formula; space group; system; functional; remark; result; experiment
CePtSi2; Cmcm; -; DFT-r2SCAN; -; "colour CIELAB (L*) 76; colour CIELAB (a*) -1; colour CIELAB (b*) 3; colour CIELAB (C*) 3"; -
RbK2CaI5; Immm; -; r2SCAN+rVV10 shifted to the HSE06 gap; -; "refractive index at long wavelengths 1.76; electronic permittivity 3.10; refractive index at 589 nm 1.81; birefringence at long wavelengths 0.011; birefringence at 589 nm 0.013; Abbe number 24"; -
Hf2NiIr3Si4; P-4m2; -; DFT-r2SCAN; -; "permittivity at 633 nm (ε1) 1.1; permittivity at 633 nm (ε2) 18"; -
tetragonal Hf4NiPt; I422; -; DFT-r2SCAN; -; "field gradient Vzz (Ni) 0.69 ×10²¹ V/m²; field gradient's asymmetry (Ni) 0.00"; -
tetragonal LaZnPO (102); P4/nmm; -; r2SCAN+rVV10; -; surface ionization energy 3.92 eV; -
SrAuZn2Sn; I4mm; -; DFT-r2SCAN; -; "quadrupole coupling size (Zn) 2.33 MHz; highest NQR line (Zn) 0.646 MHz; field gradient Vzz (Sn) 11.0 ×10²¹ V/m²; field gradient's asymmetry (Sn) 0.00"; -
tetragonal WNi9Sn2; P4/mmm; -; DFT-r2SCAN; -; "electrons per atom (filled shells, Sn 5p) 3.0; band centre from the Fermi level (filled shells, Sn 5p) -4.80 eV"; -
tetragonal NdNi2As2; I4/mmm; -; DFT-r2SCAN; -; "mean Bader basin volume (Nd) 19.1 Å³; mean Bader basin volume (Ni) 12.7 Å³; mean Bader basin volume (As) 19.3 Å³"; -
monoclinic C4H20N4O6P2Zn; P2_1/c; -; r2SCAN+rVV10; -; elastic constant (C46) 0.4 GPa; -
tetragonal YMn2Si2; I4/mmm; -; DFT-r2SCAN; doubtful; volume 15.8 Å³ per atom; -
orthorhombic Ti4ZnGa3; Fmmm; -; DFT-r2SCAN; -; bulk modulus 127 GPa; -
Mn2InC; P63/mmc; -; DFT-r2SCAN; -; "reflectance (450 nm) 49 %; reflectance (550 nm) 51 %; reflectance (633 nm) 53 %; reflectance (650 nm) 52 %"; -
cubic Bi4Ge3O12 (bismuth germanate); I-43d; -; r2SCAN+D4; -; volume 15.2 Å³ per atom; volume 15.22 Å³/atom (diffraction)
monoclinic Y3PTe2; C2/m; -; r2SCAN+rVV10; -; states at Fermi level with spin-orbit coupling 0.42 per eV per atom; -
hexagonal BaB2 (barium diboride); P6_3/mmc; -; DFT-r2SCAN; -; "density 3.75 g/cm³; cohesive energy 5.05 eV/atom; states at Fermi level 0.056 per eV per atom"; -
orthorhombic DyYS2Br2; Pmm2; -; r2SCAN+rVV10 shifted to the HSE06 gap; -; "refractive index at long wavelengths 2.11; electronic permittivity 4.46; refractive index at 589 nm 2.20; birefringence at long wavelengths 0.112; birefringence at 589 nm 0.148; Abbe number 18"; -
monoclinic Rb2NaMnO4 (100); P2_1/m; Na-terminated, with 2 O beneath, from the bulk band edges; r2SCAN+U; -; surface electron affinity 1.42 eV; -
monoclinic InSiS3; C2/m; p-type carriers; r2SCAN + spin-orbit coupling; -; "highest power factor over relaxation time (300 K) 15 ×10¹⁰ W/(m K² s); highest power factor over relaxation time (600 K) 23 ×10¹⁰ W/(m K² s); highest power factor over relaxation time (900 K) 28 ×10¹⁰ W/(m K² s)"; -
orthorhombic AgAsS; Pnma; -; DFT-HSE06; -; volume 23.7 Å³ per atom; -
hexagonal HfZrGe; P-62m; -; DFT-r2SCAN; -; "shear modulus 82.4 GPa; Young's modulus 205 GPa; Poisson ratio 0.25; density 9.55 g/cm³; hydrostatic bulk modulus 134 GPa; universal anisotropy index 0.20"; -
orthorhombic TiNbCN; Pmma; -; DFT-PBEsol; -; calculated band gap 0.00 eV; -
Ti3Al; P63/mmc; Mg substituting for Al, 1 in 6; r2SCAN+rVV10; -; calculated gap between filled and empty levels 0.000 eV; -
orthorhombic SrCa3Ru2O8; Iba2; 99Ru Mössbauer resonance; DFT-r2SCAN; -; mean isomer shift against Ru metal -0.25 mm/s; -
monoclinic Ag5SbSe5; C2/m; -; DFT-r2SCAN; -; "colour CIELAB (L*) 67; colour CIELAB (a*) 1; colour CIELAB (b*) -1; colour CIELAB (C*) 1"; -
alpha-Cd3P2; P42/nmc; -; MACE-MPA-0 (machine-learned potential); -; energy of formation -0.07 eV per atom; formation enthalpy -27.4 kcal/mol (298 K)
monoclinic In2AlAsSe3; Cm; -; DFT-HSE06; -; "electronic permittivity 7.03; refractive index 2.65; birefringence 0.073; reflectance below the gap 0.205; electronic polarisability 30.4 Å³ per formula unit"; -
monoclinic Fe2Al9; P2_1/c; -; DFT-r2SCAN; the magnetic order is undecided; net moment 0.08 μB per atom; -
cubic Ni2GeO4 (nickel germanate); Fd-3m; -; r2SCAN+U; without scattering by spins; "lattice thermal conductivity along a at 300 K by the Boltzmann equation in r2SCAN+U 36.94 W/(m K); lattice thermal conductivity along b at 300 K by the Boltzmann equation in r2SCAN+U 36.94 W/(m K); lattice thermal conductivity along c at 300 K by the Boltzmann equation in r2SCAN+U 36.94 W/(m K); lattice thermal conductivity in its best direction at 300 K by the Boltzmann equation in r2SCAN+U 36.94 W/(m K); mean lattice thermal conductivity with one isotope of each element at 300 K by the Boltzmann equation in r2SCAN+U 38.19 W/(m K)"; -
monoclinic In4Te7Se3; Pm; -; r2SCAN+rVV10; -; "shear modulus 17 GPa; Young's modulus 42 GPa"; -
delafossite AgAlO2; R-3m; at 3 GPa; HSE12; -; volume 10.8 Å³ per atom; AgAlO2 (P63/mmc) at ambient pressure: volume 11.09 Å³/atom (diffraction)
rhombohedral CrZr3S8; R-3m; T/K = 300; r2SCAN+rVV10; "metallic, and in good metals electrons carry most of the heat; the lattice part leaves out scattering by electrons, so may be too high"; "lattice thermal conductivity within one 100 nm grain (a) 3.8 W/(m K); lattice thermal conductivity within one 100 nm grain (b) 3.8 W/(m K); lattice thermal conductivity within one 100 nm grain (c) 1.2 W/(m K)"; -
tetragonal Ba2FeGe2O7; P-42_1m; T/K = 300; r2SCAN+U; -; "frequency below which heat is carried in 100 nm grains (50%) 48 cm-1; frequency below which heat is carried in 100 nm grains (90%) 317 cm-1"; -